Computed values

formula & symmetry & system & method & volume per atom [Å3/atom] & experimental value \\
\hline
BaMg5Sb4 & P-3m1 & - & DFT (r2SCAN) & 29.3 & - \\
C14 TiCr2 & P6_3/mmc & - & r2SCANh & 13.3 & volume = 14.05 Å³/atom (diffraction) \\
NbI2Br2 & Immm & - & r2SCAN+rVV10 & 32.7 & - \\
BaLaCrTiO6 & Pmma & - & r2SCAN+U & 12.2 & - \\
CdIrSn2 & Cmcm & - & PET-OMat-S (machine-learned potential) & 21.6 & - \\
CsLu7Se11 & Cmce & - & vdW-DF3-opt2 & 27.9 & volume = 28.19 Å³/atom (293 K, diffraction) \\
Mg4Ir3RhPt4Zn4 & P-43m & - & SCAN+rVV10 & 13.8 & - \\
divanadium carbide (V2C) & I4/mcm & - & DFT (r2SCAN) & 9.8 & V2C (Pbcn): volume = 10.99 Å³/atom (diffraction) \\
Cr2Se2BrCl & Pmm2 & - & r2SCAN+rVV10 & 22.5 & - \\
CsAuSe & Cmcm & - & rev-vdW-DF2 & 35.8 & volume = 35.34 Å³/atom (diffraction) \\
BaIn2 & Imma & +1.5% (001) biaxial strain & DFT (PBEsol) & 31.7 & - \\
Ti4AgSiN2 & P-6m2 & - & HSE12s+SOC & 12.7 & - \\
TiSi4TaC6 & P3m1 & - & PET-OMAD-S (machine-learned potential) & 11.4 & - \\
ordered BeSe0.25S0.75 & P-43m & - & hybrid DFT (HSE06) & 14.9 & - \\
La3Pd13B2 & P6/mmm & - & DFT (r2SCAN) & 17.2 & - \\
KRuF2Cl2 & P4/mmm & - & DFT (PBEsol) & 20.4 & - \\
Au8Ag3 & C2/m & +1.5% (001) biaxial strain & EAM (force field) & 16.9 & - \\
A15 Nb3Ir & - & -1.2% (111) biaxial strain & DFT (r2SCAN) & 16.8 & unstrained Nb3Ir (Pm-3n): volume = 16.89 Å³/atom (diffraction) \\
Ba4AuSe3 & Pm-3m & - & r2SCAN+rVV10 & 36.2 & - \\
NbTaAl & Imma & - & DFT (r2SCAN) & 17.6 & - \\
Rb2CdSnSe4 & I-42m & - & r2SCAN+rVV10 & 29.9 & - \\
C11H7NO2 & P-1 & - & r2SCAN+rVV10 & 9.7 & volume = 10.18 Å³/atom (123 K, diffraction) \\
Sc3AlO & Pm-3m & - & vdW-DF3-opt2 & 16.5 & - \\
CuBe2O3 & P4_2/mmc & - & r2SCAN+U & 8.1 & - \\
PtCu2P2 & P2_1/c & - & r2SCAN+rVV10 & 14.6 & - \\
RbNa2ScCl6 & C2 & - & r2SCAN+rVV10 & 30.1 & - \\
magnesium chromite (MgCr2O4) & Fd-3m & - & HSE06+D3 & 10.1 & volume = 10.33 Å³/atom (diffraction) \\
Nd2Fe4Rh13 & R3m & - & DFT (r2SCAN) & 15.5 & - \\
PdTi4S8 & F-43m & - & DFT (r2SCAN) & 19.3 & - \\
BaPbTeO6 & P312 & - & hybrid DFT (HSE06) & 16.5 & - \\
aluminum monosulfide (AlS) & R3m & - & DFT (r2SCAN) & 22.7 & - \\
In3Ga3PAs5 & R3 & +1% uniaxial deformation along [0001] & vdW-DF2 & 28.8 & - \\